DFT results

At the HSE06 level, tetragonal AlCoIrMn (space group P4/nmm) shows a calculated band gap of 0.00 eV.
At the HSE06 level, rhombohedral Mn3TeS8 (space group R-3m) shows a calculated band gap of 0.00 eV.
According to r²SCAN+rVV10, Cs2KScBr6 (space group Fm-3m) has a calculated band gap of 3.70 eV.
According to mTASK, rhombohedral MgLiTeI (space group R3m) has a calculated band gap of 5.52 eV.
According to HSE06, ZrPd4Sn (space group Cmmm) has a calculated band gap of 0.00 eV.
According to HSE06, monoclinic Mo2NpLiO8 (space group C2) has a calculated band gap of 1.62 eV.
At the GW (G0W0@r²SCAN) level, maricite-type VMgAgO4 shows a calculated band gap of 4.06 eV.
According to BEEF-vdW, Cu2CdSnSe3Te (space group Aem2) has a calculated band gap of 0.00 eV.
According to HSE03, the (1 1 0) surface plane of tetragonal ZnPt4Fe (space group P4/mmm) (slab thickness = 7.7 Å) has a calculated band gap of 0.00 eV.
At the r²SCANh level, Cd3ZnS3Se (space group Amm2) shows a calculated band gap of 1.91 eV.
According to HSE06, orthorhombic CuYPbSe3 (space group Cmcm) has a calculated band gap of 2.03 eV.
According to HSE06, Cs2TaSeCl5 (space group I4mm) has a calculated band gap of 2.89 eV.
According to N12, triclinic AlGaMgSe2STe (space group P1) has a calculated band gap of 2.06 eV.
According to HSE06, W3Pd2 (space group I4/mmm) (on the lattice of Nb3Pd2) has a calculated band gap of 0.00 eV.
When unstrained Li3PO4 (Pnma) is measured, the optical gap is 8.37 eV (single crystal, 78 K, optical absorption edge at K = 100 cm-1). According to GW (G0W0@PBEsol), beta-lithium orthophosphate (uniaxial strain ∥ [100]: -3%, transverse dimensions constant) has a calculated band gap of 9.10 eV.
According to r²SCAN+SOC, SnGe3O8 (space group C2/m) has a calculated band gap of 2.13 eV.
At the rVV10 level, IrRh2P3I5Cl (space group Cm) shows a calculated band gap of 0.00 eV.
According to evGW0, rhombohedral BeMg2N2 (space group R-3m) has a calculated band gap of 3.63 eV.
According to HSE06, tetragonal InSb2AlAs4 (space group I-4) has a calculated band gap of 0.00 eV.
At the r²SCAN+SOC level, LaRhAs (space group I41md) (-1.5% biaxial strain in the (001) plane) shows a calculated band gap of 0.00 eV.
At the HSE06 level, orthorhombic Na2YMoO8P (space group Ibca) shows a calculated band gap of 5.76 eV.
According to PBEsol, orthorhombic dipotassium monosulfide (K2S) (space group Pnma) has a calculated band gap of 2.36 eV.
At the WC level, trigonal YLaCN2O2 (space group P3m1) shows a calculated band gap of 3.85 eV.
According to r²SCAN, monoclinic Al6PtCo (space group Cm) has a calculated band gap of 0.00 eV.